At the r²SCAN level, CaPt6Al12 (space group R-3m) shows a volume of 17.0 Å³/atom.
According to rVV10, GeIBr2 (space group C2/m) (pressure: 6 GPa) has a volume of 28.6 Å³/atom.
According to GAM, GaAl4As5 (space group R3m) has a volume of 24.1 Å³/atom.
At the MACE-MPA-0 (machine-learned potential) level, SrCo2GeP (space group I4mm) shows a volume of 17.5 Å³/atom.
According to SevenNet-l3i5 (machine-learned potential), Sr2NbIrO6 (space group Fm-3m) has a volume of 13.1 Å³/atom.
According to r²SCAN+rVV10, RbAg2CeCl8 (space group P-1) has a volume of 27.9 Å³/atom.
At the MEAM (force field) level, CoNi7 (space group Fm-3m) shows a volume of 11.0 Å³/atom.
According to r²SCAN+rVV10, C2H10CdCl4N2 (ethylenediammonium tetrachlorocadmate) (space group P2_1/c) has a volume of 12.0 Å³/atom. As measured, it has a volume of 12.13 Å³/atom (298 K, diffraction).
At the r²SCAN+rVV10 level, cubic indium phosphide (space group F-43m) shows a volume of 25.5 Å³/atom. Experiment gives it a volume of 25.03 Å³/atom (diffraction).
According to r²SCAN, EuAg5 (space group P6/mmm) has a volume of 21.2 Å³/atom. Experimentally, it has a volume of 21.17 Å³/atom (diffraction).
At the rev-vdW-DF2 level, CrF6 (chromium hexafluoride) (space group R-3) (pressure: 2 GPa) shows a volume of 11.5 Å³/atom.
According to vdW-DF3-opt2, Sn4Ge2S3Te3 (space group P2/m) has a volume of 27.0 Å³/atom.
According to r²SCAN+rVV10, CmPoBr (space group P4/nmm) has a volume of 29.7 Å³/atom.
At the PBEsol level, Y2Ag3AuIn2 (space group P-4m2) shows a volume of 20.3 Å³/atom.
According to PET-OMat-S (machine-learned potential), YCuSi (space group P4/nmm) (pressure: 1.5 GPa) has a volume of 18.1 Å³/atom. Experimentally, YCuSi (P63/mmc) at ambient pressure has a volume of 18.49 Å³/atom (diffraction).
According to PET-OMAD-S (machine-learned potential), NiCu5 (space group Cmmm) (at 10 GPa) has a volume of 10.5 Å³/atom.
At the r²SCAN level, YCo3Ga2 (space group P-62m) shows a volume of 15.0 Å³/atom. Experimentally, YCo3Ga2 (P6/mmm) has a volume of 15.18 Å³/atom (diffraction).
At the r²SCAN+rVV10 level, Ca2SnS4 (space group Cmmm) shows a volume of 24.9 Å³/atom.
According to r²SCAN, Ca5Fe2N4 (space group P4/ncc) has a volume of 18.2 Å³/atom.
At the HSE06 level, CuAgCdGeS2Te2 (space group C2) shows a volume of 25.8 Å³/atom.
According to PET-MAD-S 1.6 (machine-learned potential), Ba2RuRhGe2 (space group P-4m2) has a volume of 25.7 Å³/atom.
At the HSE06 level, NiAlO2 (space group C2/m) shows a volume of 9.9 Å³/atom.
According to rVV10, Y4Ge2Br3Cl (space group Cm) has a volume of 28.6 Å³/atom.
According to MACE-MPA-0 (machine-learned potential), Cu3Ag3In2 (space group R-3m) (superlattice, 2/2 stacking) has a volume of 16.8 Å³/atom.